Calculated properties

## ordered CsBr0.4Cl0.6 in C2/m
r2SCAN+rVV10 results
number of 5p electrons per cesium atom in filled states: 6.0
band center ε_5p − E_VBM of occupied Cs states: -6.18 eV
number of 4p electrons per bromine atom in filled states: 5.8
band center ε_4p − E_VBM of occupied Br states: -0.27 eV
number of 3p electrons per chlorine atom in filled states: 5.8
band center ε_3p − E_VBM of occupied Cl states: -0.39 eV

## PRhSe in Pmn2_1
r2SCAN meta-GGA results
number of 4d electrons per rhodium atom in filled states: 8.1
band center ε_4d − E_VBM of occupied Rh states: -3.46 eV
number of 3p electrons per phosphorus atom in filled states: 3.3
band center ε_3p − E_VBM of occupied P states: -4.31 eV
number of 4p electrons per selenium atom in filled states: 4.3
band center ε_4p − E_VBM of occupied Se states: -4.44 eV

## CuMgO8S2 in P2_1/c
r2SCAN+U results
formation enthalpy: -1.79 eV per atom

## MgSc2VO6 in P1
HSE06 hybrid DFT results
electronic contribution to the dielectric constant: 4.30
refractive index n: 2.07
Δn: 0.097
below-bandgap Fresnel reflectance: 0.122
clamped-ion polarisability: 13.5 Å³ per formula unit

## NbPo2Rb3Se2 in Fmm2
r2SCAN+rVV10 results
mean net atomic charge of Rb from Bader analysis: 0.79 e
mean net atomic charge of Nb from Bader analysis: 1.51 e
mean net atomic charge of Po from Bader analysis: -0.95 e
mean net atomic charge of Se from Bader analysis: -0.99 e

## Fe7O24P6 in P-1
HSE06 hybrid DFT results
computed energy band gap: 1.48 eV

## La8AuZn2 in C2/m
r2SCAN meta-GGA results
imaginary dielectric function ε2 (interband only) at 0.5 eV: 94
imaginary dielectric function ε2 (interband only) at 0.75 eV: 68
imaginary dielectric function ε2 (interband only) at 1 eV: 50
imaginary dielectric function ε2 (interband only) at 1.25 eV: 41
imaginary dielectric function ε2 (interband only) at 1.5 eV: 36
imaginary dielectric function ε2 (interband only) at 2 eV: 23

## Al6CoGa2 in P-62m
r2SCAN meta-GGA results
σ_abs/V for a small spherical nanoparticle in water at λ = 400–700 nm: 6.0 μm²/μm³
σ_abs/V for a small spherical nanoparticle in water at λ = 700–1350 nm: 2.8 μm²/μm³

## Ba2S3Zn in Pnma, electron carriers
HSE06 with spin–orbit coupling results
largest ratio of power factor to scattering time at 300 K: 4.0 ×10¹⁰ W/(m K² s)
largest ratio of power factor to scattering time at 600 K: 11 ×10¹⁰ W/(m K² s)
largest ratio of power factor to scattering time at 900 K: 20 ×10¹⁰ W/(m K² s)

## spinel ZFO
r2SCAN+rVV10 results
net magnetic moment μ: 0.00 μB/atom

## O3Rb3SV in P2_1/m
r2SCAN with spin–orbit coupling results
band gap Eg including spin-orbit coupling (r2SCAN): 3.46 eV

## CsPuO4 in P21/c
r2SCAN meta-GGA results
electron effective mass along c: 2.3 m_e
effective mass of electrons along the crystallographic b axis: 2.5 m_e

## Cl6GeMgNa2 in R3
r2SCAN with spin–orbit coupling results
valence-band spin-splitting energy: 4 meV
conduction-band spin splitting Δc: 2 meV
CB spin-splitting coefficient α: 0.08 eV Å

## AuPt3Sr4 in Pmm2
r2SCAN meta-GGA results
imaginary dielectric function ε2 (interband only) at 0.5 eV: 10
imaginary dielectric function ε2 (interband only) at 0.75 eV: 7.4
imaginary dielectric function ε2 (interband only) at 1 eV: 12
imaginary dielectric function ε2 (interband only) at 1.25 eV: 13
imaginary dielectric function ε2 (interband only) at 1.5 eV: 12
imaginary dielectric function ε2 (interband only) at 2 eV: 13

## Si2Y2Zn in C2/m
r2SCAN meta-GGA results
unscreened plasma energy of the conduction electrons: 3.02 eV
minimum Drude plasma frequency over polarization directions: 2.86 eV
ħω of the lowest plasmon: 14.95 eV
solar absorptance αs (opaque): 51 %
daylight transmission at 10 nm thickness: 27 %
width of the energy range where the principal components of Re ε differ in sign: 0.00 eV

## CaLa3O4Se3 in Amm2
r2SCAN meta-GGA results
CIE 1976 lightness: 67
CIELAB red-green coordinate a*: -2
CIE 1976 b* coordinate: 13
chroma in the CIE L*a*b* colour space: 14

## Au2NdSi2 in I4/mmm
r2SCAN meta-GGA results
Si quadrupolar asymmetry parameter ηQ: 0.00

## Au2BaSe4Sn in P-42_1c, (0 0 1) face
r2SCAN meta-GGA results
γ_surf: 0.20 J m-2

## clinoenstatite (magnesium metasilicate) in P2_1/c, Mg vacancy, at (0.24, 0.01, 0.46) on a 4e lattice site
r2SCAN with HSE06 band edges results
ZPL energy for electron capture by the -1 charge state: 3.85 eV
relaxation energy for electron capture in charge state -1: 1.42 eV
average phonon energy ⟨ħω⟩ for electron trapping at a defect of charge -1: 86 meV
Huang–Rhys factor (lower bound) for electron capture in the -1 charge state: 16.4
classical activation energy for non-radiative electron capture by a centre of charge -1: 1.04 eV
luminescence peak if a centre of charge -1 captures an electron radiatively: 2.43 eV

## K2MnO8RaV2 in P-3m1
r2SCAN+U results
formation enthalpy: -2.59 eV per atom

## yttrium platinum antimonide (YPtSb) in F-43m
HSE06 hybrid DFT results
computed smallest direct band-gap energy Eg,dir: 0.79 eV
bandgap calculated with spin–orbit coupling (SOC): 0.57 eV
computed lowest direct bandgap including spin-orbit interaction: 0.57 eV
experimental value: band gap = 0.16 eV (high-temperature resistivity)

## double perovskite strontium nickel tungstate in I4/m
CHGNet 0.3.0 (machine-learned potential) results
atomic volume: 12.8 Å^3/atom
experimental value: volume = 12.22 Å³/atom (diffraction)

## Ag3S2SbSe2 in C2, Se vacancy, in the growth regime where the defect forms most readily
r2SCAN+rVV10 with HSE06 band edges results
remark: further charges may be stable
charge-state 0 formation energy (EF at the VB maximum): 0.82 eV

## AgCuGa2Se2Te2 in C2
r2SCAN+rVV10 results
κ_lat along the a axis at 300 K from the phonon Boltzmann equation in r2SCAN: 2.20 W/(m K)
lattice thermal conductivity along the b axis at 300 K (BTE, r2SCAN): 1.92 W/(m K)
κL,c(300 K) from DFT (r2SCAN) + phonon BTE: 2.30 W/(m K)
phonon mean free path at 50% cumulative lattice thermal conductivity at 300 K (BTE, r2SCAN): 61.5 nm
lattice contribution to the thermal conductivity at 300 K (directional average, single isotope per element, r2SCAN + BTE): 2.22 W/(m K)
four-phonon contribution to the total scattering rate of heat-carrying phonons at 300 K (dispersion-corrected r2SCAN): 20 %

## Pd5Pt4Sc4 in I4/m
r2SCAN meta-GGA results
unscreened plasma energy of the conduction electrons: 3.39 eV
ħω of the lowest plasmon: 10.99 eV
solar absorptance αs (opaque): 44 %
daylight transmission at 10 nm thickness: 23 %
width of the energy range where the principal components of Re ε differ in sign: 0.00 eV
average interband ε₂ between 800 and 2500 nm: 32

## Au2BaGeSSe3 in P1
r2SCAN+rVV10 results
B/G: 3.20
compressional wave velocity: 2.69 km/s
transverse acoustic velocity: 1.26 km/s
mean acoustic wave velocity: 1.42 km/s
T_Debye: 141 K
κ_min: 0.32 W/(m K)

## cubic perovskite BaMoO3 in Pm-3m, (1 0 0) face, outermost layer MoO2, subsurface BaO
r2SCAN meta-GGA results
E_vac − EF: 3.53 eV

## SnNbO3F in Pna21
G0W0@r2SCAN, before the exciton results
computed G₀W₀ quasiparticle gap (excitonic effects neglected): 4.18 eV

## wurtz-stannite CdGeLi2O4
r2SCAN meta-GGA results
Fröhlich α (electrons): 1.47
binding energy of the electron polaron: 101 meV
electron effective mass including polaronic renormalisation: 0.48 m_e
Fröhlich polaron coupling constant for holes: 4.12
binding energy of the hole polaron: 294 meV
mean energy of the longitudinal polar phonons: 67 meV

## STeTi in P2_1/m
r2SCAN+rVV10 results
λ at the reflectance dip: 420 nm
R at the reflectance dip: 30 %

## Y2Cu(SO4)2(TeO3)2 in P-1
r2SCAN shifted to the HSE06 gap results
RI (long-wavelength limit): 1.77
electronic contribution to the dielectric constant: 3.14
refractive index at 589 nm: 1.79
long-wavelength Δn: 0.085
birefringence at 589 nm: 0.093
νd: 56

## Ge3RhSc2 in Cm
r2SCAN meta-GGA results
orbital-resolved DOS at EF for Sc 3d (eV⁻¹ per Sc atom): 0.75
orbital-resolved DOS at EF for Rh 4d (eV⁻¹ per Rh atom): 0.42
orbital-resolved DOS at EF for Ge 4s (eV⁻¹ per Ge atom): 0.047
orbital-resolved DOS at EF for Ge 4p (eV⁻¹ per Ge atom): 0.27